{"compound": "AlB2P2As", "space_group": "I-4m2, #119", "system": "+1% uniaxial strain along [001]", "method": "DFT (PBEsol)", "lowest ω_opt(Γ) (< 0 if imaginary) [cm-1]": 144.2, "direction-averaged lattice contribution to the thermal conductivity at 300 K [W/(m·K)]": 110.7, "300 K lattice thermal conductivity (LTC) transverse to the c axis [W/(m·K)]": 133.1, "average lattice thermal conductivity of the isotopically pure crystal at 300 K [W/(m·K)]": 112.9}
{"compound": "Th3Fe4Ge4", "space_group": "I4/mmm", "method": "r2SCAN meta-GGA", "formation energy [eV per atom]": -0.4}
{"compound": "hexagonal close-packed rhenium", "method": "r2SCAN meta-GGA", "lowest ω_opt(Γ) (< 0 if imaginary) [cm-1]": 37.21}
{"compound": "Rb2TiAs2 (rubidium titanium arsenide)", "space_group": "Ibam, #72", "system": "gap: HSE06, wavelength: 589, thickness: 500", "method": "an independent-particle absorption spectrum (r2SCAN+rVV10, shifted to HSE06's gap)", "calculated absorption onset offset E_onset − Eg [eV]": 0.07, "spread in the absorption edge across light polarizations [eV]": 0.91, "α at λ = 589 nm [per μm]": 8.73, "photovoltaic efficiency limit for an absorber thickness of 500 nm [%]": 28.5, "real refractive index (589 nm)": 2.70, "birefringence Δn at 589 nm": 0.789}
{"compound": "VMoP2 (vanadium molybdenum phosphide)", "space_group": "P-6m2, #187", "method": "DFT (PBEsol)", "cell volume per atom [Å^3/atom]": 14}
{"compound": "Al3GaAs4", "space_group": "P-43m", "method": "PET-OMAD-S (machine-learned potential)", "Voigt–Reuss–Hill shear modulus [GPa]": 36.78, "VRH-averaged elastic modulus E [GPa]": 93.11, "Γ-point frequency of the computational cell's topmost phonon branch [cm-1]": 362.5, "GaAs–AlAs mixing energy (F-43m endmembers as reference) [meV per atom]": 3.034, "Poisson's ratio (Voigt–Reuss–Hill average)": 0.266, "empirically estimated Vickers hardness [GPa]": 5.554}
{"compound": "wurtzite gallium nitride", "method": "HSE06@PBE", "calculated smallest direct gap [eV]": 3.197, "lab value": "band gap 3.51 eV (wurtzite, 2 K)"}
{"compound": "Hg2TeS", "space_group": "P-4m2, #115", "method": "DFT (PBEsol)", "Voigt–Reuss–Hill shear modulus [GPa]": 11.73, "VRH-averaged elastic modulus E [GPa]": 32.61, "Γ-point frequency of the computational cell's topmost phonon branch [cm-1]": 236.0, "HgTe–HgS mixing energy (F-43m endmembers as reference) [meV per atom]": 31.09, "Poisson's ratio (Voigt–Reuss–Hill average)": 0.390, "longitudinal sound velocity vl (polycrystalline) [km/s]": 2.886}
{"compound": "Cs3RbPd2C4 (cesium rubidium palladium carbide)", "space_group": "Cm, #8", "method": "DFT (PBE)", "calculated band gap Eg [eV]": 1.6}
{"compound": "KCuO3 (potassium copper oxide)", "space_group": "Pm-3m, #221", "method": "r2SCAN meta-GGA", "formation energy [eV per atom]": -0.4}
{"compound": "Li6LuSb3", "space_group": "R-3m", "method": "r2SCAN meta-GGA", "optical dielectric constant calculated with r2SCAN": 11.35}
{"compound": "ScYGeSiO7", "space_group": "P1, #1", "method": "r2SCAN meta-GGA", "remark": "doubtful: it includes the strain energy of another functional's geometry", "Y2GeSiO7–Sc2GeSiO7 mixing energy (Cm endmembers as reference) [meV per atom]": -3.938}
{"compound": "half-Heusler MgLiAs", "system": "at 5 GPa", "method": "DFT-LDA", "conduction-band effective mass [m_0]": 0.32}
{"compound": "L21 GaNi2Ta", "method": "DFT (PBEsol)", "remark": "without LO-TO splitting", "highest phonon wavenumber at q = 0 (without LO–TO splitting) [cm-1]": 198}
{"compound": "ZnTlAs (zinc thallium arsenide)", "space_group": "P6_3/mmc, #194", "method": "r2SCAN meta-GGA", "theoretical density [g/cc]": 7.51, "total density of states (TDOS) at EF [per eV per atom]": 0.077}
{"compound": "KMnO2 (potassium manganese oxide)", "space_group": "Pna2_1, #33", "method": "r2SCAN+U", "calculated minimum direct energy gap [eV]": 1.00}
{"compound": "LiMgP (lithium magnesium phosphide)", "space_group": "P4/nmm, #129", "method": "r2SCANh", "formation energy [eV per atom]": -0.9}
{"compound": "U2Rh6B (uranium rhodium boride)", "space_group": "Fm-3m, #225", "method": "r2SCAN meta-GGA", "net magnetic moment μ [μ_B/atom]": 0.2}
{"compound": "antifluorite sodium selenide", "method": "DFT (PBEsol)", "conduction-band effective mass [m_0]": 0.23}
{"compound": "Y2C electride", "space_group": "R-3m", "method": "r2SCAN+rVV10", "maximum local moment m_max [Bohr magnetons]": 0.02, "magnetization [T]": 0.05, "Fermi-level spin polarization magnitude [%]": 6}
{"compound": "Ti3F6Br5Cl", "space_group": "C2, #5", "method": "r2SCAN+D3(BJ)-ATM", "remark": "doubtful: the cell and its end members may not have kept one structure", "TiF2Cl2–TiF2Br2 mixing energy (Cmmm endmembers as reference) [meV per atom]": 0.228}
{"compound": "ZnMnCa2Sb2F2", "space_group": "P-4m2, #115", "method": "r2SCAN meta-GGA", "theoretical density [g/cc]": 5.03, "energy above the lowest-energy combination of other phases [meV per atom]": 19, "atomization energy per atom [eV per atom]": 3.92}
{"compound": "Ba3Si2B6O16", "space_group": "P-1, #2", "method": "r2SCAN meta-GGA", "optical dielectric constant calculated with r2SCAN": 2.90}
{"compound": "manganese tungstate", "space_group": "P2/c, #13", "method": "HSE06 hybrid DFT", "cell volume per atom [Å^3/atom]": 12, "lab value": "volume 11.50 Å³/atom (diffraction)"}
{"compound": "zinc-blende gallium phosphide", "system": "+1.2% biaxial strain in the (001) plane", "method": "PBE0@PBE", "calculated smallest direct gap [eV]": 3.270, "lab value": "unstrained GaP (F-43m): smallest direct gap 2.88 eV"}
{"compound": "molybdenum monoboride", "space_group": "P-6m2, #187", "system": "on the lattice of MoC", "method": "DFT (PBEsol)", "remark": "doubtful", "bulk resistivity at room temperature [μΩ cm]": 28, "lab value": "unstrained MoB (β, Cmcm): resistivity 24 μΩ cm"}
{"compound": "intermetallic Th3Fe", "space_group": "Cmcm, #63", "method": "DFT-LDA", "theoretical density [g/cc]": 12.84, "total density of states (TDOS) at EF [per eV per atom]": 1.12}
{"compound": "Bi2HgI2 (bismuth mercury iodide)", "space_group": "R-3m, #166", "method": "vdW-DF3-opt2", "cell volume per atom [Å^3/atom]": 36}
{"compound": "SnSiO4", "space_group": "I-4, #82", "system": "-3.6% uniaxial strain along [001], other dimensions held", "method": "r2SCAN meta-GGA", "calculated band gap Eg [eV]": 3.9}
{"compound": "LiCa10Al", "space_group": "I4/mmm", "method": "r2SCAN meta-GGA", "formation energy [eV per atom]": 0.0}
{"compound": "beryllium", "space_group": "P6_3/mmc, #194", "system": "at 2.5 GPa", "method": "DFT-LDA", "c-axis resistivity–mean free path product [10⁻¹⁶ Ω m²]": 25.53}
{"compound": "copper aluminum ditelluride", "space_group": "I-42d, #122", "method": "DFT (PBEsol)", "directional harmonic mean hole mass ⟨1/mh*⟩⁻¹ [m_0]": 0.246, "Voigt–Reuss–Hill shear modulus [GPa]": 25.36, "VRH-averaged elastic modulus E [GPa]": 66.37, "elastic tensor component C11 [GPa]": 79.70, "elastic tensor component C12 [GPa]": 46.18}